We ran r2SCAN on cubic cadmium sulfide (No. 216) and found that its average volume per atom is 25.3 Å³/atom. As measured, CdS (F-43m) has a volume of 24.81 Å³/atom (diffraction).
We ran r2SCAN+rVV10 on indium zirconium iodide (In2ZrI6) (No. 128) and found that its average volume per atom is 38.9 Å³/atom.
We ran PBEsol on Hf2Ge (I4/mcm) and found that its average volume per atom is 18.7 Å³/atom.
We ran PBE+D3(BJ) on beta-tin (+2% isotropic strain within the (001) plane) and found that its average volume per atom is 27.9 Å³/atom. Experiment gives unstrained Sn (I41/amd) a volume of 27.06 Å³/atom (298 K, diffraction).
When VMn4B2P (No. 140) is calculated with r2SCAN, the average volume per atom is 10.4 Å³/atom.
We ran GFN1-xTB (tight binding) on 2H-silicon carbide (-0.8% isotropic strain within the (11-20) plane) and found that its average volume per atom is 11.2 Å³/atom. When unstrained SiC (P63mc) is measured, the volume is 10.34 Å³/atom (diffraction).
We ran r2SCAN on InPO4·H2O (No. 2) and found that its average volume per atom is 10.3 Å³/atom. In the lab, it shows a volume of 10.28 Å³/atom (diffraction).
We ran r2SCAN on strontium ruthenium lead hydride (SrRuPbH6) (No. 216) and found that its average volume per atom is 11.9 Å³/atom.
When scandium gallium magnesium oxide (ScGaMgO4) (No. 160) is calculated with PET-OMAD-S (machine-learned potential), the average volume per atom is 11.2 Å³/atom.
When rock-salt lanthanum monotelluride (-1.5% isotropic strain within the (111) plane) is calculated with MACE-MPA-0 (machine-learned potential), the average volume per atom is 33.8 Å³/atom. Experimentally, unstrained LaTe (Fm-3m) has a volume of 32.91 Å³/atom (diffraction).
We ran r2SCAN on ordered RuGe0.5Si0.5 (No. 123) and found that its average volume per atom is 13.0 Å³/atom.
We ran r2SCAN on the Li-Ir compound LiIr3 (No. 194) and found that its average volume per atom is 13.9 Å³/atom. Measurements on LiIr3 (Imm2) find a volume of 13.57 Å³/atom (diffraction).
When potassium chromium selenide (KCrSe3) (No. 63) is calculated with r2SCAN+rVV10, the average volume per atom is 24.5 Å³/atom.
We ran r2SCAN+rVV10 on potassium germanium iodide (No. 4) and found that its average volume per atom is 37.2 Å³/atom.
When HfTiCN (No. 156) is calculated with r2SCAN, the average volume per atom is 11.4 Å³/atom.
We ran PET-MAD-S 1.6 (machine-learned potential) on delafossite ScCuO2 (R-3m) (+2% biaxial strain in the (10-10) plane) and found that its average volume per atom is 13.0 Å³/atom. Measurements on unstrained ScCuO2 (R-3m) find a volume of 12.75 Å³/atom (diffraction).
When calcite-type ScBO3 (R-3c) (at 3 GPa) is calculated with r2SCAN, the average volume per atom is 9.9 Å³/atom. Experimentally, ScBO3 (R-3c) at ambient pressure has a volume of 9.93 Å³/atom (diffraction).
When lead iron oxide (Pb2Fe2O5) (No. 43) is calculated with r2SCAN+U, the average volume per atom is 16.2 Å³/atom.
When europium gallium silicide (Eu2Ga3Si) (No. 191) is calculated with r2SCAN, the average volume per atom is 23.0 Å³/atom.
When sodium hexafluorozirconate (No. 162) is calculated with PBE, the average volume per atom is 14.7 Å³/atom. Experiment gives Na2ZrF6 (P21/c) a volume of 13.34 Å³/atom (diffraction).
When KCaBiI6 (R3) is calculated with vdW-DF-cx, the average volume per atom is 43.5 Å³/atom.
When VTiC (R3m) is calculated with PBEsol, the average volume per atom is 11.7 Å³/atom.
We ran r2SCAN+rVV10 on LaGeTe (I4/mmm) and found that its average volume per atom is 28.4 Å³/atom.
When beryllium (No. 194) (10 GPa) is calculated with MACE-MPA-0 (machine-learned potential), the average volume per atom is 7.4 Å³/atom. As measured, Be (P63/mmc) at ambient pressure has a volume of 8.11 Å³/atom (diffraction).
We ran r2SCAN on Pd2BeAl (P4/mmm) and found that its average volume per atom is 12.7 Å³/atom.
We ran r2SCAN+rVV10 on indium hydroxide (No. 1) and found that its average volume per atom is 9.7 Å³/atom.
When Sr3MgSi8 (R32) is calculated with SevenNet-0 (machine-learned potential) (remark: doubtful: it relaxed to a cell whose proportions differ from the given one's by over 8%), the average volume per atom is 22.5 Å³/atom.
We ran r2SCAN+rVV10 on NpO2(CO3) (No. 44) and found that its average volume per atom is 13.2 Å³/atom.
We ran r2SCANh on lithium copper oxide (Li3CuO2) (No. 132) and found that its average volume per atom is 9.1 Å³/atom.
We ran PBE on MgCNi3 (Pm-3m) and found that its average volume per atom is 11.2 Å³/atom.
When Na2O2 (P4/mbm) is calculated with r2SCAN+rVV10, the average volume per atom is 13.0 Å³/atom. Experiment gives Na2O2 (P-62m) a volume of 12.40 Å³/atom (diffraction).
When thallium yttrium iodide (TlYI4) (No. 14) is calculated with r2SCAN, the average volume per atom is 45.5 Å³/atom.